Computed values

crystal & space group & case & theory & remark & result & measured \\
\hline
C10H7F3N2O2S & P-1 & - & r²SCAN+rVV10 & - & C–H nearest-neighbor distance 1.08 Å; C–F nearest-neighbor distance 1.33 Å; C–N nearest-neighbor distance 1.33 Å; C–C nearest-neighbor distance 1.36 Å; N–N nearest-neighbor distance 1.40 Å; O–S nearest-neighbor distance 1.44 Å & - \\
YRh$_5$ & P6/mmm, no. 191 & (10$\bar{1}$1) surface, terminated by Rh over Rh and Rh & r²SCAN & - & E$_{vac}$ − E$_F$ 4.50 eV & - \\
In$_3$SbSe$_2$ & I4/mmm, no. 139 & (211) surface & r²SCAN+rVV10 & - & E$_{vac}$ − E$_F$ 4.40 eV & - \\
non-crystalline Hf-Al-Ti-O (cation ratio Hf:Al:Ti = 66:19:15) & - & - & r²SCAN+rVV10 & a learned potential made the glass & material density 7.755 g/cc; E 145.624 GPa; cation coordination number (mean) 5.975; bond length (mean) 2.040 Å; ΔE$_{form}$ -3.582 eV per atom & - \\
Sr$_2$MnSn$_2$O$_8$ & C2/m, no. 12 & - & r²SCAN+U & - & electron effective mass at 30° from the normal to the ab plane 5.1 mₑ; electron effective mass along the b axis 13 mₑ; effective mass m$_n$* for electrons 10° away from [10$\bar{1}$] 13 mₑ & - \\
CuSeF$_6$ & P$\bar{1}$, no. 2 & - & r²SCAN & has imaginary modes; without LO-TO splitting & maximum zone-center phonon frequency (no LO-TO splitting) 539 1/cm & - \\
GaAl$_2$N$_3$ & Imm2, no. 44 & at 20 GPa & r²SCAN+D3(BJ) & - & minimum optical phonon frequency ω$_{min}$ at the Γ point (imaginary modes negative) 219.0 1/cm; one-third of the trace of the high-frequency dielectric tensor 4.457; polarization-averaged long-wavelength refractive index 2.111 & GaAl2N3 (alloy, P63mc): refractive index 2.174 (film, in the basal plane, prism coupling at 632.8 nm) \\
vanadia (V$_2$O$_5$) & C2, no. 5 & - & r²SCAN & - & self-trapping energy E$_{ST}$ for electrons 0.14 eV; separation between the self-trapped electron level and the bottom of the conduction band 0.65 eV & - \\